Calculated properties

Crystal, Symmetry, System, Theory, Remark, Result, measured
rhombohedral SeSr2Te, R-3m, -, GGA-PBEsol, without LO-TO splitting, highest phonon wavenumber at q = 0 (without LO–TO splitting) 157 cm^-1, -
orthorhombic tellurium dioxide, Fdd2, "+4.5% shear, axes [100] and [010]", r2SCAN meta-GGA, -, elastic strain energy 11.06 meV atom⁻¹; shear stress σ_s 4.957 GPa, -
BxPd1−xN (x = 0.933), P63/mmc, chemically disordered alloy, r2SCAN+rVV10, "The cell didn't keep the structure that is given, since its atoms moved up to 1.4 Å from their sites and it was strained by 8%, so its values are those of a distorted form", ΔE_mix 96.7 meV atom⁻¹; regular-solution coefficient of the mixing energy 3.108 eV per shared site; net spin magnetization 0.03 Bohr magnetons per atom; ρ 2.74 g/cm3; relative volume deviation from Vegard's law 4.0 %, -
hexagonal AgAsSr, P63/mmc, -, r2SCAN+rVV10, -, V/N 24 Å³ per atom, volume = 24.55 Å³/atom (diffraction)
monoclinic Ca2MoO6Zr, P21/c, -, r2SCAN+U, -, bulk modulus B_0 170 GPa, -
delafossite CoO2Pd, -, +1.5% [1-100] uniaxial strain, GGA-PBEsol, -, "density of electronic states g(E) within roughly 0.2 eV on either side of the Fermi level 0.165 states/eV per atom; avg. Fermi velocity v_F 5.206 10⁵ m/s; elastic strain energy 1.785 meV atom⁻¹; σ (uniaxial, tension positive) 3.788 GPa", -
Bi2Se3 monolayer/NiSi2 (111) interface, -, -, r2SCAN+rVV10, -, unrelaxed work of separation W_sep 0.560 J/m^2; interlayer spacing at the contact 2.57 Å; work function Φ of the contact 4.412 eV; ΔE_vac on adding the sheet 0.235 eV, -
orthorhombic lithium thioindate, Pna21, -, B3LYP, -, calculated band gap 3.5 eV, band gap = 3.59 eV (298 K)
MgRuSn, Fdd2, -, r2SCAN meta-GGA, -, L* 75; CIE a* 1; CIE 1976 b* coordinate -1; chroma C* 1, -
anhydrite (calcium sulfate), -, "(100) surface plane, O termination above CaSO2, from the bulk band edges", r2SCAN meta-GGA, -, surface electron affinity (EA) 1.1 eV, -
monoclinic F10Hf2Sr, C2/c, -, r2SCAN meta-GGA, without LO-TO splitting, highest phonon wavenumber at q = 0 (without LO–TO splitting) 625 cm^-1, -
rhombohedral Co17Eu2, R-3m, -, r2SCAN meta-GGA, -, ρ 8.93 g/cm3; atomisation energy per atom 4.44 eV atom⁻¹; electronic DOS g(E_F) 0.90 per eV per atom, -